First-principles data

Q: What does r2SCAN+rVV10 give for rock salt sodium bromide (Fm-3m)?
A: The longitudinal sound speed c_l is 3.62 km s⁻¹, the S-wave velocity V_S is 2.09 km s⁻¹ and the Θ_D is 232 K.
In the lab, it shows a longitudinal speed of sound of 3.33 km/s (NaCl structure, polycrystal, derived from elastic constants and density, VRH average), a transverse speed of sound of 1.885 km/s (298 K) and a Debye temperature of 225 K (cubic, single crystal).

Q: What does r2SCAN give for Li2ScHfPd2In2 (P-4m2)?
A: The reflectivity for light of wavelength 450 nm is 49 %, the reflectivity for light of wavelength 550 nm is 45 %, the reflectivity for light of wavelength 633 nm is 52 % and the reflectivity for light of wavelength 650 nm is 52 %.

Q: What does r2SCAN+rVV10 give for CaSb2F8 (110) (C2/m) (top layer F, then F and Sb, from the bulk band edges)?
A: The E_vac − E_CBM is 2.3 eV.

Task: estimate the r2SCAN result for Hf4GaAl (P4/mcc).
Answer: unscreened Drude plasma energy 3.75 eV, lowest unscreened intraband plasma energy over electric-field directions 3.08 eV, first (lowest) plasmon energy 16.43 eV, total solar absorptance of an opaque surface 46 %, daylight transmittance of a 10 nm film 31 % and hyperbolic window width 0.00 eV

Q: What does r2SCAN+rVV10 give for C30H30Gd2N2O16 (P-1)?
A: The rigidity modulus is 9.4 GPa, the elastic modulus (E) is 25.0 GPa, the Poisson's coefficient ν is 0.33, the calculated density is 2.08 g cm⁻³, the bulk modulus is 17.6 GPa and the A^U is 9.1.

Q: What does BEEF-vdW give for Au2AgAl (Immm) (remark: doubtful: it relaxed to a cell whose proportions differ from the given one's by over 8%)?
A: The atomic volume is 18 Å3/atom.

Task: estimate the r2SCAN result for KFe2As2 (I4/mmm).
Answer: d_NN(Fe–As) 2.43 Å and d_NN(K–As) 3.47 Å

Q: What does r2SCAN+rVV10 give for hannayite ((NH4)2Mg3(HPO4)4·8H2O)?
A: The formation energy relative to the convex hull is 0.0 meV/atom, the E_coh is 4.24 eV/atom and the calculated density is 2.09 g cm⁻³.
In experiments on (NH4)2Mg3(HPO4)4·8H2O (P-1), the density is 2.03 g/cm³ (hannayite, measured specific gravity).

Task: estimate the r2SCAN result for Cu6ZnFe2Si3S12 (110) (I-4) (remark: may be polar).
Answer: surface energy 0.6 J/m²

Q: What does r2SCAN give for Nb4Ir5Sb5 (I-4)?
A: The electron DOS effective mass is 1.0 m_e, the effective conduction band density of states (300 K) is 2.6e+19 per cm³, the energy separation to the next conduction band is 0.55 eV, the effective mass of a hole (m*_h) is 0.99 m_e, the hole DOS effective mass is 2.7 m_e and the effective density of states at the valence band edge at 300 K is 1.1e+20 per cm³.

Task: estimate the WC result for galena (lead sulfide) (+1% biaxial strain in the (111) plane).
Answer: softest optical mode frequency at q = 0 (negative if unstable) 82.84 cm⁻¹

Task: estimate the r2SCAN shifted to the HSE06 gap result for Ca7H12I2 (P-6).
Answer: static refractive index n(0) 2.07, high-frequency dielectric constant 4.27, refractive index at 589 nm 2.15, birefringence in the long-wavelength limit 0.024, birefringence (λ = 589 nm) 0.035 and Abbe number 19

Task: estimate the r2SCAN+DMFT at 600 K, paramagnetic result for CaMnC (P4/nmm) (double counting: following, kelvin: 600).
Answer: gap in the paramagnetic DMFT spectral function 0.0 eV

Task: estimate the r2SCAN result for Mn5Al2Si3 (Cmmm).
Answer: magnetization M 0.0 μ_B/atom

Q: What does r2SCAN+rVV10 give for C6H8Cl2N2Pd (P2/c)?
A: The d_NN(N–H) is 1.02 Å, the d_NN(H–C) is 1.08 Å, the distance between nearest carbon atoms is 1.38 Å, the d_NN(N–Pd) is 2.03 Å and the d_NN(H–Cl) is 2.32 Å.

Task: estimate the r2SCAN+U result for CsSrNpBr6 (P-31c).
Answer: J_s 0.11 T

Task: estimate the r2SCAN result for ScWN3 (P21/m).
Answer: valence-band hole effective mass at an angle of 3° to a 1.1 m_e, hole effective mass along b 4.3 m_e and hole effective mass at 3° from the normal to the ab plane 7.0 m_e

Task: estimate the PBEsol result for Ca2In2I3Cl3 (Cm).
Answer: transverse elastic wave velocity in the polycrystal 1.510 km s⁻¹ and Debye temperature derived from elastic moduli 156.6 K

Q: What does r2SCAN give for HfZn2Ga (P4/mmm)?
A: The L* is 77, the CIELAB a* (+ red, − green) is -5, the color parameter b* is -3 and the colour coordinate C* (CIELAB) is 6.

Task: estimate the r2SCAN+rVV10 result for RbAuBr2Cl (I4/mmm).
Answer: effective mass of electrons in the (001) plane 0.090 m_e

Task: estimate the PET-MAD-S 1.6 (machine-learned potential) result for Ta2TiAlN2 (P4/nmm).
Answer: softest optical mode frequency at q = 0 (negative if unstable) 59.82 cm⁻¹

Task: estimate the r2SCAN result for V3CrMn (Cmcm).
Answer: magnetic moment on the chromium atom 1.36 μB and magnetic moment on the manganese atom 1.69 μB

Q: What does HSE06 give for FrCuVF6 (Imma)?
A: The size of the largest magnetic moment inside any vanadium atomic sphere is 1.53 μB and the size of the largest magnetic moment inside any copper atomic sphere is 0.83 μB.

Task: estimate the PBEsol result for ZrTiTa2Si2 (I4mm) (remark: doubtful: it relaxed to a cell whose proportions differ from the given one's by over 8%).
Answer: near-Fermi-level density of states (DOS, window half-width ≈ 0.4 eV) 0.556 states/eV per atom, max. Γ phonon freq. (computed cell) 395.5 cm⁻¹ and E_mix (ref. ZrTaSi and TiTaSi, both I4/mmm) 16.22 meV/atom

Task: estimate the r2SCAN result for AgZrTiS4 (Imm2).
Answer: relative change in magnetic moment per unit volumetric strain, (dM/M)/(dV/V) 1.49 and bulk modulus 78.2 GPa

Task: estimate the r2SCAN+rVV10 result for SnS2 on Bi2Se3.
Answer: binding energy between the layers 12.78 meV/Å² and van der Waals gap 3.421 Å

Task: estimate the r2SCAN result for neutral Zr on the Fe site in CaZrFe4Si4 (P4/mmm) (40-atom cell) (remark: doubtful: the cell isn't fully relaxed).
Answer: near-Fermi-level density of states (DOS, window half-width ≈ 0.4 eV) 0.471 states/eV per atom, spin polarization near E_F -11.02 %, net spin magnetisation per cell 34.7 μB and largest atomic spin magnetic moment 2.558 μB

Q: What does r2SCAN give for YRhPtIn (F-43m)?
A: The Y 4d PDOS per atom integrated over occupied states is 2.1, the yttrium 4d band centre (filled states only, Fermi level at zero) is -3.12 eV, the Rh 4d PDOS per atom integrated over occupied states is 8.5, the rhodium 4d band centre (filled states only, Fermi level at zero) is -2.11 eV, the Pt 5d PDOS per atom integrated over occupied states is 9.0 and the platinum 5d band centre (filled states only, Fermi level at zero) is -3.52 eV.

Task: estimate the r2SCAN result for V2CoIr9 (P4/mmm).
Answer: V 3d partial density of states at the Fermi level per eV per V atom 0.56, Co 3d partial density of states at the Fermi level per eV per Co atom 0.90 and Ir 5d partial density of states at the Fermi level per eV per Ir atom 0.53

Task: estimate the HSE12s result for BaMg2Cu2 (I4/mmm).
Answer: softest optical mode frequency at q = 0 (negative if unstable) 87.43 cm⁻¹

Task: estimate the r2SCAN result for Bi6CdNb3O18 (P1).
Answer: d_NN(Nb–O) 1.82 Å, d_NN(Bi–O) 2.12 Å and d_NN(Cd–O) 2.13 Å

Q: What does r2SCAN give for Cs7NbBi4 (Pmn21)?
A: The E_f is -0.5 eV/atom.